First-principles data

Ba3P6O6N8 (P-3, No. 147); r2SCAN; strongest IR peak position 842 cm^-1; integrated molar absorption coefficient of the strongest IR band 6361 km/mol; ΣI_IR 24437 km/mol; maximum polar LO phonon wavenumber 1262 cm^-1
CuAu-I ordered In0.5Ga0.5As (P-4m2, No. 115), beryllium–vacancy complex (Be_Ga–V_In), atomically ordered alloy; HSE06 (remark: Be_Ga–v_In(0) can rearrange into a lower defect; the host may rearrange around Be_Ga–v_In(0); Be_Ga–v_In can rearrange into a lower defect); total magnetisation (charge state 0) 0 μ_B
rhombohedral LaAlO3 (R-3c), Ni substituting for Al, 25% Ni; HSE06; calculated largest energy gap near the Fermi level 3.136 eV; calculated E_LUMO − E_HOMO 0.000 eV; total spin moment per cell 1 μ_B; highest spin magnetic moment among all atomic sites 1.202 μ_B [measured: undoped LaAlO3 (rhombohedral perovskite, R-3c): band gap = 5.5 eV (single crystal, 300 K, VUV optical absorption)]
Y2Zn4Ga3Al (P-4m2); r2SCAN (remark: metallic, and in good metals electrons carry most of the heat); ratio of bulk to shear moduli (K/G) 1.57; P-wave velocity VP 5.11 km/s; S-wave velocity VS 3.00 km/s; average sound velocity 3.32 km/s; Debye temp. 378 K; minimum lattice thermal conductivity 0.90 W/(m·K)
Hf2FeNi (P4/mmm); r2SCAN; volume 15.8 Å³ per atom
C4H5N3O2 (P1, No. 1), pressurized to 4 GPa; HSE06+D3; calculated smallest valence-to-conduction band gap at the same k-point 2.974 eV
KReO4 (I41/a); r2SCAN; n(K 3p) per atom summed over filled states 6.0; potassium 3p band centre (filled states only, valence band top at zero) -10.11 eV; n(Re 5d) per atom summed over filled states 3.9; rhenium 5d band centre (filled states only, valence band top at zero) -3.87 eV; n(O 2p) per atom summed over filled states 4.7; oxygen 2p band centre (filled states only, valence band top at zero) -1.68 eV
LiYRhSb (F-43m, No. 216); r2SCAN; average electron effective mass 0.37 m0
C8H10N4OS2 (P21); r2SCAN+rVV10; hole effective mass along the a axis 1.3 m0; mh* (∥ b) 2.9 m0
BaSr2In2Sb4 (C2/m); r2SCAN+rVV10; bulk modulus B 36 GPa
NbCuSi (P4/nmm, No. 129), (112) facet; r2SCAN; work function Φ 4.47 eV
CsLiTlSb (R3m, No. 160); r2SCAN+rVV10; E_above_hull 15 meV atom⁻¹; energy of cohesion 2.39 eV/atom; calculated density 5.49 g/cm3; formation energy with SOC -0.501 eV/atom
film of Ag (100) [Fm-3m] on MgGeP2 (001) [I-42d]; r2SCAN+rVV10 with HSE06 band edges (remark: this method failed a lab check: a barrier's change between two metals on one substrate); electron barrier height 1.34 eV; hole barrier height 0.74 eV
GdPdP (P63/mmc); r2SCAN; Bader partial charge averaged over Gd sites 1.71 e; Bader partial charge averaged over Pd sites -0.67 e; Bader partial charge averaged over P sites -1.04 e
CsZnBi (P-6m2, No. 187), (11-22) facet; RPBE; surface energy σ 0.15 J m⁻²
KAgIrF6 (P312); r2SCAN; n(K 3p) per atom summed over filled states 6.0; potassium 3p band centre (filled states only, valence band top at zero) -11.97 eV; n(Ag 4d) per atom summed over filled states 9.9; silver 4d band centre (filled states only, valence band top at zero) -1.22 eV; n(Ir 5d) per atom summed over filled states 6.4; iridium 5d band centre (filled states only, valence band top at zero) -3.30 eV